Simulation summary

1. C1 N2 Ti1 V2 (P-6m2, #187): SevenNet-0 (machine-learned potential) elastic constant C44 4.11 GPa, Poisson's ratio (Hill average) 0.421, longitudinal speed of sound in a polycrystal 7.574 km/s, transverse speed of sound in a polycrystal 2.792 km/s, elastic Debye temperature 446.2 K
2. Nb-Mo compound NbMo<sub>2</sub> (I4/mmm, #139): PET-MAD-S 1.6 (machine-learned potential) elastic constant C44 64.94 GPa, Poisson's ratio (Hill average) 0.298, longitudinal speed of sound in a polycrystal 5.319 km/s, transverse speed of sound in a polycrystal 2.851 km/s, elastic Debye temperature 372.6 K
3. NaPbLaF<sub>6</sub> (sodium lead lanthanum fluoride) (P3, #143): DD-r2SCANH with spin-orbit coupling calculated band gap 7.94 eV
4. TlMo6O17 (P-3m1): r2SCAN density 4.68 g/cm³, energy above competing phases -10 meV/atom, cohesive energy 5.57 eV/atom, states at Fermi level 0.11 per eV per atom
5. silver bismuth sulfide (R-3m, #166), (11-20) surface, 6.0-Å-thick slab: PBE work function 4.45 eV
6. Ti-Ta-Ru compound TiTaRu<sub>2</sub> (Fm-3m, #225): r2SCAN net moment 0.00 μB/atom
7. γ-copper iodide: vdW-DF calculated band gap 1.26 eV; vs expt.: band gap = 2.95 eV (sphalerite, 298 K, direct)
8. F1 Fe1 O3 Sr2 (P4/mmm, #123): r2SCAN+U volume 14.3 Å³/atom; vs expt.: F1 Fe1 O3 Sr2 (P4/nmm): volume = 13.95 Å³/atom (diffraction)
9. Cs<sub>2</sub>TlLuI<sub>6</sub> (cesium thallium lutetium iodide) (Fm-3m, #225): HSEsol calculated band gap with spin-orbit coupling 3.37 eV, energy above competing phases 34 meV/atom
10. CdRh<sub>2</sub>O<sub>4</sub> (cadmium rhodium oxide) (Fd-3m, #227): r2SCAN net moment 0.00 μB/atom
11. ordered BaSe<sub>0.75</sub>S<sub>0.25</sub> (Pm-3m, #221): PBE+D3(BJ) (remark: doubtful: it includes the strain energy of another functional's geometry) energy of mixing from BaS and BaSe in the Fm-3m structure 9.543 meV/atom
12. Mo-Cu compound MoCu (P4/nmm, #129): PBE volume 14.2 Å³/atom
13. K<sub>3</sub>Cu<sub>3</sub>P<sub>2</sub> (potassium copper phosphide) (R-3m, #166): HSE06 calculated least direct gap 2.08 eV
14. titanium hydride (I4/mmm, #139), lattice parameters set to ZrH<sub>2</sub> values: PBEsol phonon-limited resistivity at 300 K 31.6 μΩ cm; vs expt.: unstrained TiH2 (Fm-3m): resistivity = 71 μΩ cm (polycrystal, 298 K, AC impedance at 10 Hz)
15. MgMn<sub>2</sub>As<sub>2</sub> (magnesium manganese arsenide) (P-3m1, #164): HSE06 calculated band gap 1.50 eV
16. Co3F8 (C2/m), start: HSE06: spin-polarised G₀W₀@HSE06 (with PBE+U's spin-orbit coupling added) band gap by G0W0 from HSE06 with spin-orbit coupling 3.71 eV, splitting of the conduction edge between the spins by G0W0 from HSE06 with spin-orbit coupling 3.46 eV, margin from the conduction edge up to the lowest empty d level by G0W0 from HSE06 with spin-orbit coupling 0.00 eV
17. Br1 F1 N2 Ti2 (P-1, #2): r2SCAN+rVV10 volume 16.6 Å³/atom
18. Br4 Cl2 Mg1 Zr1 (C2, #5): r2SCAN+rVV10 volume 29.0 Å³/atom
19. Mg3Hg2Sn (Pmma): PBEsol energy of formation -0.24 eV/atom
20. rock-salt potassium bromide (Fm-3m, #225): PBEsol volume 35.2 Å³/atom; vs expt.: volume = 35.69 Å³/atom (diffraction)
21. beta-silicon carbide: PBEsol volume 10.3 Å³/atom; vs expt.: volume = 10.35 Å³/atom (diffraction)
22. dolomite-type SrB<sub>2</sub>SnO<sub>6</sub>: PBEsol bulk modulus 114 GPa
23. Cl1 Ga1 Te1 (Pnnm, #58): r2SCAN+rVV10 net moment 0.00 μB/atom
24. Sr2CaWO6 (R3m): r2SCAN calculated band gap 3.28 eV; vs expt.: Sr2CaWO6 (double perovskite, P21/c): band gap = 3.51 eV (powder, optical gap quoted from earlier work)
25. quartz (silica) (P3<sub>1</sub>21, #152), (0001)-plane biaxial strain: +0.5%: PBEsol lowest optical phonon at the zone centre (negative if imaginary) 117.8 cm⁻¹, mean lattice thermal conductivity at 300 K 4.619 W/(m K), lattice thermal conductivity across the c axis at 300 K 3.747 W/(m K), lattice thermal conductivity along the c axis at 300 K 6.362 W/(m K), mean lattice thermal conductivity at 300 K with a single isotope of each element 4.628 W/(m K); vs expt.: unstrained SiO2 (P3121): thermal conductivity = 6.21 W/(m K) (single crystal, in the basal plane, 300 K, TPRC recommended value from compiled measurements); unstrained SiO2 (quartz, P3121): thermal conductivity = 9 W/(m K) (typical rounded value), thermal conductivity = 12.6 W/(m K) (single crystal, along c, 298 K)
26. ordered In<sub>0.75</sub>Ga<sub>0.25</sub>Se<sub>0.75</sub>S<sub>0.25</sub> (P3m1, #156), (0001)-plane biaxial strain: +3%: PBE+D3(BJ) energy relative to the unstrained cell 11.66 meV/atom, mean in-plane stress, positive in tension 2.228 GPa
27. Cd1 Ge1 P2 S6 (R3, #146): r2SCAN+D4 (remark: without LO-TO splitting) top optical phonon 576 cm-1
28. As1 Ga1 In1 N1 (R3m, #160): PBEsol volume 18.7 Å³/atom
29. CaZrSe2 (R-3m): r2SCAN density 5.32 g/cm³, energy above competing phases 222 meV/atom, cohesive energy 4.92 eV/atom, states at Fermi level 0.55 per eV per atom
30. ordered HfSnS<sub>3.5</sub>Se<sub>0.5</sub> (Cm, #8), +2% strain applied along the [001] axis: SevenNet-l3i5 (machine-learned potential) volume 24.7 Å³/atom
31. CsAgBr<sub>2</sub> (cesium silver bromide) (Cmcm, #63): optB86b-vdW volume 33.2 Å³/atom; vs expt.: volume = 33.86 Å³/atom (diffraction)
32. RbPbBr3 (P-1): r2SCAN+rVV10 net moment 0.00 μB/atom